LaAu11Zn in C2/m, No. 12 by r²SCAN -> energy above hull (E_hull) 16 meV atom⁻¹, atomization energy per atom 3.60 eV/atom, D(EF) 0.27 per eV per atom, bare electronic specific heat coefficient γ 8.5 mJ/(mol K²), D_calc 15.99 g/cm^3, ΔHf (incl. SOC) -0.293 eV/atom
FeSi-type OsSi in P2_13, No. 198 by first-order quasi-harmonic phonons in HSE06 (with r2SCAN's k-mesh correction) -> mean linear thermal expansivity αV/3 at 300 K from HSE06 4.1 ppm/°C, mean αL (HSE06, 300–1000 K) 4.5 ppm/°C, mode-averaged Gruneisen parameter ⟨γ⟩ from HSE06 at T = 300 K 1.12, HSE06 thermal pressure coefficient at 300 K 2.98 MPa/K, HSE06 bulk modulus (Reuss average) at 300 K 242.0 GPa, heat capacity at constant pressure at 300 K by HSE06 42.8 J/(mol K)
CaY2Te2Se2 in P2/m, No. 10 by r2SCAN+rVV10 -> vibrational entropy at 50 K 36.4 J/(mol K), vibrational entropy at 100 K 106.4 J/(mol K), vibrational entropy at 200 K 209.3 J/(mol K), vibrational entropy at 298 K 275.1 J/(mol K), vibrational entropy at 600 K 394.8 J/(mol K), vibrational entropy at 1000 K 483.0 J/(mol K)
Ni5Cu2Zn5 in C2/m, No. 12 by r²SCAN -> energy above hull (E_hull) 61 meV atom⁻¹, atomization energy per atom 3.35 eV/atom, D(EF) 0.42 per eV per atom, bare electronic specific heat coefficient γ 11.9 mJ/(mol K²), D_calc 8.92 g/cm^3
CaNiRuSi2 in I-4m2 by r²SCAN -> energy above hull (E_hull) 0.0 meV atom⁻¹, atomization energy per atom 5.21 eV/atom, D(EF) 0.32 per eV per atom, bare electronic specific heat coefficient γ 3.80 mJ/(mol K²), D_calc 5.35 g/cm^3
Ti2Ta8Ru in C2/m by r²SCAN -> energy above hull (E_hull) 84 meV atom⁻¹, atomization energy per atom 7.29 eV/atom, D(EF) 1.16 per eV per atom, bare electronic specific heat coefficient γ 30.2 mJ/(mol K²), D_calc 14.33 g/cm^3, ΔHf (incl. SOC) -0.088 eV/atom
Ta2CoP in Amm2, No. 38 by PBEsol+DMFT -> electronic specific-heat coefficient γ 11.012 mJ/(mol K²)
NbNi in P4/nmm, No. 129 by PBEsol+DMFT -> electronic specific-heat coefficient γ 4.238 mJ/(mol K²)
monoclinic AlNbO4 by PET-OMAD-S (machine-learned potential) -> wavenumber of the lowest-lying optical phonon at the Brillouin zone centre (negative if imaginary) 118.9 cm-1, average linear thermal expansion coefficient at 300 K 3.635 ppm/°C, mean Gruneisen parameter ⟨γ⟩ (300 K) 0.778, isobaric heat capacity at 300 K 106.86 J/(mol K), entropy at 298.15 K 92.16 J/(mol K); vs observed: heat capacity 98.88 J/(mol K) (polycrystal, 273 K, DSC)
CaZrCo2 in P4/mmm by PBEsol+DMFT -> electronic specific-heat coefficient γ 13.472 mJ/(mol K²)
CaCuN in P4_2/mmc, No. 131 by GGA-PBEsol -> entropy at 298.15 K 77.40 J/(mol K)
Si0.293C0.397N0.31:H glass (42 at.% H, mass density 2.080 g cm⁻³) by r2SCAN+rVV10 (remark: a learned potential made the glass) -> vibrational entropy at 300 K 0.963 k_B per atom, zero-point energy (ZPE) 198 meV atom⁻¹
CuInZrS3 in P2_1/m, No. 11 by r²SCAN -> isochoric molar heat capacity at 50 K 49.8 J/(mol K), isochoric molar heat capacity at 100 K 91.8 J/(mol K), isochoric molar heat capacity at 200 K 128.4 J/(mol K), isochoric molar heat capacity at 298 K 139.2 J/(mol K), isochoric molar heat capacity at 600 K 147.0 J/(mol K), isochoric molar heat capacity at 1000 K 148.8 J/(mol K)
Mg2ZrIn4 in I4/mmm by r²SCAN -> energy above hull (E_hull) 0.0 meV atom⁻¹, atomization energy per atom 2.94 eV/atom, D(EF) 0.26 per eV per atom, bare electronic specific heat coefficient γ 4.27 mJ/(mol K²), D_calc 5.90 g/cm^3
Rb2LiVS4 in Fddd by r2SCAN+rVV10 -> vibrational entropy at 50 K 48.0 J/(mol K), vibrational entropy at 100 K 112.0 J/(mol K), vibrational entropy at 200 K 207.2 J/(mol K), vibrational entropy at 298 K 274.4 J/(mol K), vibrational entropy at 600 K 404.8 J/(mol K), vibrational entropy at 1000 K 504.0 J/(mol K)
Ti5Nb2Mo5 in C2/m, No. 12 by r²SCAN -> energy above hull (E_hull) 10 meV atom⁻¹, atomization energy per atom 5.47 eV/atom, D(EF) 0.96 per eV per atom, bare electronic specific heat coefficient γ 27.1 mJ/(mol K²), D_calc 7.69 g/cm^3
VRu4Ge3 in I4/mmm, No. 139 by r²SCAN -> energy above hull (E_hull) 57 meV atom⁻¹, atomization energy per atom 5.48 eV/atom, D(EF) 0.29 per eV per atom, bare electronic specific heat coefficient γ 5.44 mJ/(mol K²), D_calc 10.33 g/cm^3
ZnAlSbTe in R3m by r2SCAN+rVV10 -> vibrational entropy at 50 K 22.4 J/(mol K), vibrational entropy at 100 K 57.2 J/(mol K), vibrational entropy at 200 K 110.4 J/(mol K), vibrational entropy at 298 K 146.4 J/(mol K), vibrational entropy at 600 K 213.6 J/(mol K), vibrational entropy at 1000 K 264.0 J/(mol K)
SrY4Se5 in C2/m, No. 12 by r2SCAN+rVV10 -> energy above hull (E_hull) 18 meV atom⁻¹, atomization energy per atom 5.38 eV/atom, D(EF) 0.40 per eV per atom, bare electronic specific heat coefficient γ 9.4 mJ/(mol K²), D_calc 5.63 g/cm^3
CaNi2Sb2 in P4/nmm, No. 129 by PBEsol+DMFT -> electronic specific-heat coefficient γ 8.485 mJ/(mol K²)
AgBiMo2O8 in I-4, No. 82 by r²SCAN -> isochoric molar heat capacity at 50 K 67 J/(mol K), isochoric molar heat capacity at 100 K 128 J/(mol K), isochoric molar heat capacity at 200 K 197 J/(mol K), isochoric molar heat capacity at 298 K 233 J/(mol K), isochoric molar heat capacity at 600 K 276 J/(mol K), isochoric molar heat capacity at 1000 K 290 J/(mol K)
Rb3Ag2F6 in I4/mmm, No. 139 by r²SCAN -> energy above hull (E_hull) 13 meV atom⁻¹, atomization energy per atom 3.39 eV/atom, D(EF) 0.15 per eV per atom, bare electronic specific heat coefficient γ 4.0 mJ/(mol K²), D_calc 4.63 g/cm^3
CaZnGa2 in Cmcm, No. 63 by r²SCAN -> energy above hull (E_hull) 74 meV atom⁻¹, atomization energy per atom 2.72 eV/atom, D(EF) 0.32 per eV per atom, bare electronic specific heat coefficient γ 3.04 mJ/(mol K²), D_calc 5.28 g/cm^3
Ta3NbN5 in Cm by PBEsol+DMFT -> electronic specific-heat coefficient γ 3.726 mJ/(mol K²)